Q: What does DFT (r2SCAN) give for terbium yttrium nitride (Tb4YN3) (P63/mmc, hexagonal)?
A: The V/N is 19.5 Å3/atom.

Q: What does MACE-MPA-0 (machine-learned potential) give for Mo2RuRh3Si2 (I4mm) (-0.8% uniaxial strain along [110])?
A: The V/N is 13.6 Å3/atom.

Task: estimate the PET-OMat-S (machine-learned potential) result for intermetallic ScHf3Pt2 (Pmc21, orthorhombic).
Answer: V/N 20.5 Å3/atom

Task: estimate the r²SCAN+rVV10 result for Ba6PTe2I3 (C2/m, monoclinic).
Answer: V/N 41.4 Å3/atom

Task: estimate the DFT (r2SCAN) result for NaPu4O12 (C2/m).
Answer: V/N 16.1 Å3/atom

Q: What does DFT (r2SCAN) give for β-trisilicon tetranitride (P63/m, hexagonal)?
A: The V/N is 10.4 Å3/atom.
When it is measured, the volume is 10.39 Å³/atom (150 K, diffraction).

Q: What does DFT (r2SCAN) give for Fe2As3Te (Pm)?
A: The V/N is 16.9 Å3/atom.

Q: What does PET-OMat-S (machine-learned potential) give for tantalum molybdenum silicide (TaMoSi) (Pnma, orthorhombic)?
A: The V/N is 15.5 Å3/atom.

Q: What does hybrid DFT (HSE06) give for intermetallic CoIrPt4Al8 (C2/m, monoclinic) ((010) biaxial strain, ε = -2.4%)?
A: The V/N is 14.3 Å3/atom.

Task: estimate the DFT (PBEsol) result for lithium aluminum diselenide (P-3m1, trigonal).
Answer: V/N 18.4 Å3/atom

Q: What does DFT (r2SCAN) give for La3MoN5 (P4/ncc) (no spin)?
A: The V/N is 16.0 Å3/atom.

Task: estimate the DFT (r2SCAN) result for Cu2HgPbS2Te2 (Fmm2).
Answer: V/N 26.5 Å3/atom

Task: estimate the DFT (PBEsol) result for intermetallic Ir7Sn (Fm-3m, cubic).
Answer: V/N 14.6 Å3/atom

Task: estimate the DFT (r2SCAN) result for intermetallic Y3RhPt2Zn3 (P-62m, hexagonal).
Answer: V/N 19.3 Å3/atom

Q: What does DFT (r2SCAN) give for aluminum rhodium oxide (Al2RhO5) (C2/c, monoclinic)?
A: The V/N is 9.4 Å3/atom.

Q: What does optB88-vdW give for Ti5Cu (Cmmm)?
A: The V/N is 16.2 Å3/atom.

Task: estimate the DFT (r2SCAN) result for Sr2B3C12PN3 (P321, trigonal).
Answer: V/N 11.7 Å3/atom

Task: estimate the r²SCAN+SOC result for MgSc3Pt2 (P4/mmm).
Answer: V/N 19.2 Å3/atom

Task: estimate the DFT (PBEsol) result for intermetallic Pd3BeZn2 (P4/mmm, tetragonal).
Answer: V/N 12.8 Å3/atom

Q: What does hybrid DFT (HSE06) give for LuCd4O(BO3)3 (Cm, monoclinic)?
A: The V/N is 11.8 Å3/atom.
Measurements on it find a volume of 11.77 Å³/atom (293 K, diffraction).

Task: estimate the PET-OMAD-S (machine-learned potential) result for pyrite palladium diselenide (at a pressure of 4 GPa).
Answer: V/N 18.6 Å3/atom
Measurements on PdSe2 (Pbca) at ambient pressure find a volume of 21.20 Å³/atom (diffraction).

Task: estimate the mBEEF result for sodium zinc arsenide (NaZnAs) (P63/mmc, hexagonal).
Answer: V/N 21.8 Å3/atom

Q: What does BEEF-vdW give for LaCuO3 (R-3c)?
A: The V/N is 12.1 Å3/atom.
In experiments on it, the volume is 11.54 Å³/atom (diffraction).

Q: What does DFT (r2SCAN) give for intermetallic HfVW (Imma, orthorhombic)?
A: The V/N is 17.1 Å3/atom.